Q: What does r²SCAN give for Ba<sub>2</sub>NiI (#11) (on the lattice of Sr2NiI)?
A: The density of states within about 0.2 eV of the Fermi level is 0.739 states/eV per atom.

Q: What does r²SCAN give for Ti3N2 (R-3c)?
A: The interband ε2 (3 eV) is 15 and the interband ε2 (5 eV) is 8.3.

Task: estimate the r2SCAN+rVV10 result for Ra2Cu2ThSe5 (C2/m).
Answer: mean Bader charge (Ra) 1.48 e, mean Bader charge (Cu) 0.33 e, mean Bader charge (Th) 2.18 e and mean Bader charge (Se) -1.16 e

Task: estimate the r²SCAN result for recoil-free γ-ray resonance absorption by tin-119 in Ta<sub>2</sub>CoRhSn<sub>2</sub> (#6).
Answer: mean isomer shift against CaSnO3 or SnO2 1.38 mm/s

Task: estimate the r2SCAN+rVV10 result for Cs<sub>2</sub>CaAt<sub>2</sub>Cl<sub>2</sub> (#139).
Answer: energy above hull 0.0 meV/atom, density 4.63 g/cm³ and formation energy with spin-orbit coupling -2.076 eV/atom

Q: What does r2SCAN+D3(BJ) give for InAl3P2As2 (R3m) (at 6 GPa)?
A: The mean electronic relative permittivity is 8.091, the long-wavelength refractive index (mean over directions) is 2.844 and the birefringence (extraordinary less ordinary index) is 0.029.

Task: estimate the r2SCAN shifted to the HSE06 gap result for Fr<sub>2</sub>TeO<sub>2</sub>F<sub>4</sub> (#12).
Answer: refractive index at long wavelengths 1.62, electronic permittivity 2.61, refractive index at 589 nm 1.63, birefringence at long wavelengths 0.090, birefringence at 589 nm 0.096 and Abbe number 58

Q: What does r²SCAN give for V<sub>2</sub>CrPd (#123)?
A: The quadrupole coupling size (Cr) is 8.19 MHz, the highest NQR line (Cr) is 4.09 MHz, the field gradient Vzz (Pd) is -2.99 ×10²¹ V/m², the field gradient's asymmetry (Pd) is 0.00, the quadrupole coupling size (Pd) is 47.8 MHz and the highest NQR line (Pd) is 14.3 MHz.

Task: estimate the r2SCAN+D3(BJ) result for SnGe<sub>2</sub>As<sub>3</sub> (#8).
Answer: density 5.428 g/cm³, mean distance to the nearest neighbour 2.488 Å, lattice constant a 16.05 Å, lattice constant b 3.874 Å, lattice constant c 9.784 Å and β of the conventional cell 100.6 °

Task: estimate the r2SCAN+rVV10 result for Y6AlSb2 (P-62m).
Answer: quadrupole coupling size (Sb) 25.5 MHz and highest NQR line (Sb) 7.64 MHz

Q: What does HSE06 give for Fr2WBr6 (Fm-3m)?
A: The sizes of the largest moments within atomic spheres (W) is 1.35 μB.

Task: estimate the r²SCAN result for IrAuSn<sub>4</sub> (#123).
Answer: formation energy -0.17 eV/atom

Q: What does r²SCAN give for Hf<sub>4</sub>C<sub>2</sub>As (#63)?
A: The electrons outside the atoms per formula unit is 0.04.

Q: What does r²SCAN give for TmCd2 (P6/mmm) (remark: 4f levels left out)?
A: The calculated band gap is 0.00 eV.

Task: estimate the r²SCAN result for WCo3Al2 (P4/mmm) (-0.75% biaxial strain in the (001) plane).
Answer: volume 11.6 Å³/atom

Q: What does r²SCAN give for AgCuAl<sub>2</sub>O<sub>4</sub> (#187) (at 600 K)?
A: The cubic forces at classical thermal displacements percent of harmonic is 19, the four phonon percent of heat carrying phonons scattering is 14 and the tunnelling percent of conductivity is 3.

Task: estimate the r2SCAN+D3(BJ) result for the (11-20) face of RbBrF<sub>2</sub> (#166) (4.6 Å film).
Answer: surface electron affinity 2.87 eV

Q: What does r2SCAN and r2SCAN+rVV10 give for K<sub>2</sub>SrCdSb<sub>2</sub> (#26) (remark: signs depend on the cell's orientation)?
A: The ions' part of the Pockels coefficient (r23) is 0.78 pm/V, the ions' part of the Pockels coefficient (r42) is 0.32 pm/V, the ions' part of the Pockels coefficient (r51) is -0.09 pm/V, the ions' part of the Pockels coefficient (r33) is 2.98 pm/V and the ions' part of the Pockels coefficient (r13) is 1.09 pm/V.

Q: What does r²SCAN give for Ti<sub>2</sub>RhSi<sub>2</sub> (#127)?
A: The field gradient Vzz (Ti) is -2.95 ×10²¹ V/m², the field gradient's asymmetry (Ti) is 0.45, the quadrupole coupling size (Ti) is 17.6 MHz, the highest NQR line (Ti) is 3.70 MHz, the field gradient Vzz (Rh) is -4.96 ×10²¹ V/m² and the field gradient's asymmetry (Rh) is 0.00.

Task: estimate the BLYP result for LaPdAlGa (Amm2) (1 + 1 superlattice) (remark: doubtful: it includes the strain energy of another functional's geometry).
Answer: formation energy -0.75 eV/atom

Task: estimate the HSE06 result for Rb<sub>2</sub>PtI<sub>4</sub> (#139).
Answer: calculated least direct gap 2.50 eV, calculated band gap with spin-orbit coupling 2.28 eV and calculated least direct gap with spin-orbit coupling 2.30 eV

Q: What does r2SCAN+D3(BJ)-ATM+SOC give for In<sub>2</sub>TeS<sub>4</sub> (#12)?
A: The formation energy is -0.53 eV/atom.

Task: estimate the r²SCAN result for Cd 3d core electrons in wurtz-stannite Ag<sub>2</sub>CdSiS<sub>4</sub> (reference: cadmium, in space group 194).
Answer: binding energy from the valence band top 404.92 eV, binding energy shift -0.28 eV, initial state part of the shift -1.41 eV and screening part of the shift 1.13 eV

Q: What does r²SCAN give for La<sub>3</sub>PdAu<sub>2</sub> (#65)?
A: The colour CIELAB (L*) is 79, the colour CIELAB (a*) is -7, the colour CIELAB (b*) is 13 and the colour CIELAB (C*) is 15.

Task: estimate the GGA-PBEsol result for L12 CrPt<sub>3</sub> (#221).
Answer: density of states within about 0.4 eV of the Fermi level 1.093 states/eV per atom, spin polarisation near the Fermi level 57.35 %, largest spin moment on one atom 2.651 μB, magnetocrystalline anisotropy (positive for an easy axis) 0.000 meV/atom, magnetocrystalline anisotropy per volume (positive for an easy axis) 0.000 MJ/m³ and orbital moment of the most magnetic element 0.138 μB
When it is measured, the ordered moment is 2.88 μB (for Cr, polarized neutron diffraction).

Q: What does HSE06 give for CuHg<sub>2</sub>InS<sub>4</sub> (#82)?
A: The formation energy is -0.44 eV/atom.

Q: What does r2SCAN + SOC give for valence-band holes in ZnBeS<sub>2</sub> (#26)?
A: The highest power factor over relaxation time (300 K) is 6.2 ×10¹⁰ W/(m K² s), the highest power factor over relaxation time (600 K) is 23 ×10¹⁰ W/(m K² s) and the highest power factor over relaxation time (900 K) is 46 ×10¹⁰ W/(m K² s).

Task: estimate the G0W0+BSE result for GaNbF<sub>8</sub> (#65).
Answer: binding energy of the lowest direct exciton 1.825 eV and refractive index at 589 nm with excitons 1.508

Q: What does r²SCAN give for Ba<sub>2</sub>Sr<sub>3</sub>Au<sub>2</sub> (#12)?
A: The elastic constant (C46) is -0.8 GPa.

Q: What does r²SCAN give for Y<sub>2</sub>ScPt<sub>6</sub>Pd<sub>3</sub> (#12) (-0.75% biaxial strain in the (010) plane)?
A: The volume is 16.6 Å³/atom.

Task: estimate the r²SCAN result for C38-type MnAlGe.
Answer: shear modulus 72 GPa and Young's modulus 177 GPa

Q: What does r2SCAN with HSE06 band edges give for a native In interstitial in In<sub>2</sub>Ti<sub>2</sub>O<sub>7</sub> (#12)?
A: The zero phonon line (hole capture at charge +1) is 3.06 eV, the relaxation energy (hole capture at charge +1) is 1.03 eV, the mean phonon energy (hole capture at charge +1) is 47 meV, the lower bound on the Huang Rhys factor (hole capture at charge +1) is 21.8, the classical barrier to nonradiative capture (hole capture at charge +1) is 1.00 eV and the emission peak if radiative (hole capture at charge +1) is 2.03 eV.